DFT results

With PBE, we obtain for BiLaMn2O6 (Pmn2_1) a mean atomic volume of 12.2 Å³ per atom.

With PBE+D3(BJ), we obtain for a sheet of CoSO (P3m1) (3 layers) a cleavage energy of 0.63 J/m2.

Experiment gives CsNO2 (cubic, Pm-3m) a density of 3.5 g/cm³. With r²SCAN+rVV10, we obtain for CsNO2 (P3121) a theoretical density of 3.83 g/cc, a formation energy with respect to competing phases of 14 meV/atom and an E_coh of 3.86 eV atom⁻¹.

When Mo (Im-3m) at ambient pressure is measured, the volume is 15.58 Å³/atom (diffraction). Calculations on body-centered cubic molybdenum (at a pressure of 15 GPa) with MACE-MPA-0 (machine-learned potential) yield a mean atomic volume of 15.0 Å³ per atom.

With PBEsol+DMFT at 600 K, we obtain for Mn2TiBr6 (P-31m) (double counting: following, kelvin: 600) a proportion of states on the magnetic ions at that gap's poorer edge of 85 %.

With HSE06@PBE, we obtain for the (11-20) facet of SSe2Y2 (P-6m2) (slab thickness = 6.6 Å) a surface electron affinity χ of 2.85 eV.

With r2SCAN, we obtain for AgF4Li2 (P2_1/c) a theoretical density of 4.20 g/cc and an E_coh of 3.68 eV atom⁻¹.

When Y2O3 (Ia-3) is measured, the volume is 15.07 Å³/atom (298 K, diffraction). Calculations on A-type yttria with PET-OMAD-S (machine-learned potential) yield a mean atomic volume of 13.2 Å³ per atom.

With PBE, we obtain for La2AlGe (Pmmn) a theoretical density of 5.58 g/cc, an E_coh of 4.56 eV atom⁻¹ and a N(EF) of 0.78 per eV per atom.

With r²SCAN+rVV10, we obtain for K2Na(BF4)3 (P-3c1) a ΔEf of -3.22 eV atom⁻¹.

Calculations on cobalt(II) orthosilicate (Fd-3m) ((001) biaxial strain, ε = +1%) with BLYP yield a net magnetization of 0.86 μB per atom.

Calculations on Ca2HP (R-3m) with DD-r²SCANH yield an Eg^dir − Eg (DD-r2SCANH) of 0.29 eV.